## Rb2KMoF6 [Fm-3m]
r²SCAN+U results
asymptotic Curie temperature: -1.0 K

## zinc oxide [R3m]
PBEsol results
min. optical phonon freq. at Γ (imag. as negative): 81.26 cm⁻¹
mean κ_lat (T = 300 K): 40.44 W m-1 K-1
lattice thermal conductivity perpendicular to the c axis at room temperature: 40.17 W m-1 K-1
lattice contribution to the c-axis thermal conductivity at room temperature: 40.96 W m-1 K-1
average κL at room temperature (isotopically pure): 44.82 W m-1 K-1
lab value: ZnO (P63mc): thermal conductivity = 54 W/(m K) (single crystal, along c, 300 K); ZnO (wurtzite, P63mc): thermal conductivity = 60 W/(m K) (300 K), thermal conductivity = 60 W/(m K) (in the basal plane)

## tricalcium aluminate [I4/mmm]
HSE06 results
calculated minimum direct energy gap: 4.39 eV
calculated electronic band gap Eg with SOC included: 4.21 eV

## LaAgOTe [P4/nmm]
r2SCAN results
ΔHf: -2.11 eV atom⁻¹

## C10H12Br2CuN4O2 [P-1]
HSE06 results
calculated minimum direct energy gap: 2.70 eV

## CaTi3(BO3)4 [C2]
r²SCAN+U results
asymptotic Curie temperature: -2.7 K

## BaPr2ZnS5 [I4/mcm]
r2SCAN results
volume: 24.0 Å3/atom
lab value: volume = 23.47 Å³/atom (diffraction)

## Ni4SeTe3 [R3m]
PET-OMat-S (machine-learned potential) results
remark: without LO-TO splitting
ω_max(Γ): 258 cm⁻¹

## Ru2Rh4Pd [R-3m]
r2SCAN results
imaginary part of the interband dielectric function at 0.5 eV: 181
imaginary part of the interband dielectric function at 0.75 eV: 138
imaginary part of the interband dielectric function at 1 eV: 110
imaginary part of the interband dielectric function at 1.25 eV: 70
imaginary part of the interband dielectric function at 1.5 eV: 46
imaginary part of the interband dielectric function at 2 eV: 33

## Y3Mg3Rh2Ga [P-62m]
r2SCAN results
volume-normalised absorption cross-section of a small spherical particle in water over 400–700 nm: 16 μm²/μm³
volume-normalised absorption cross-section of a small spherical particle in water over 700–1350 nm: 5.2 μm²/μm³

## Hf2N2S [Immm], substitutional Si impurity at the N site (SiN), Δμ at the growth limit of lowest defect ΔHf
r²SCAN with HSE06 band edges results
remark: further charges may be stable
defect formation energy of the +3 charge state for EF at the valence band edge: -0.40 eV
defect formation energy of the +2 charge state for EF at the valence band edge: 1.08 eV
defect formation energy of the +1 charge state for EF at the valence band edge: 3.08 eV
defect formation energy of the 0 charge state for EF at the valence band edge: 4.75 eV
defect formation energy of the -1 charge state for EF at the valence band edge: 6.33 eV

## CdGa4As4Se [R3m], (01-120) surface, ending in CdGa4As4Se over CdGa4As4Se, from the bulk band edges
r2SCAN results
surface ionisation energy: 5.25 eV